First-principles data

Compound & Space group & System & Method & Volume at 300 K by SCPH in a learned potential [Å³ per atom] & experimental value \\
\hline
LiZn4P3 & R-3m & temperature: 300 & PET-OMAD, anharmonic (SCPH), at 300 K (on a structure that the potential relaxed and DFT didn't) & 17.09 & - \\
Na3As & P63/mmc & temperature: 300 & PET-OMAD, anharmonic (SCPH), at 300 K (on a structure that the potential relaxed and DFT didn't) & 25.62 & volume = 25.17 Å³/atom (diffraction) \\